DFT results

Q: What does r2SCAN+rVV10 give for NpSm3K3S8 (#166)?
A: The volume per atom is 28.2 Å^3/atom.

Task: estimate the r²SCAN result for GaPt7Sr2P3 (#119).
Answer: volume per atom 17.4 Å^3/atom

Q: What does HSE give for Ga2Ag2STe3 (#5) (at 4.5 GPa)?
A: The volume per atom is 26.1 Å^3/atom.

Task: estimate the r²SCAN result for In3Hf2C4 (#194).
Answer: volume per atom 14.9 Å^3/atom

Task: estimate the r²SCAN result for Ag4Ca2Sr (#71).
Answer: volume per atom 26.8 Å^3/atom

Task: estimate the r²SCAN result for Hg3Mg3Se5Te (#156).
Answer: volume per atom 28.9 Å^3/atom

Task: estimate the GGA-PBEsol result for gallium oxide (#62).
Answer: volume per atom 11.8 Å^3/atom
In experiments on Ga2O3 (C2/m), the volume is 10.44 Å³/atom (273 K, diffraction).

Q: What does HSE12+SOC give for HgHf2N (#194)?
A: The volume per atom is 16.5 Å^3/atom.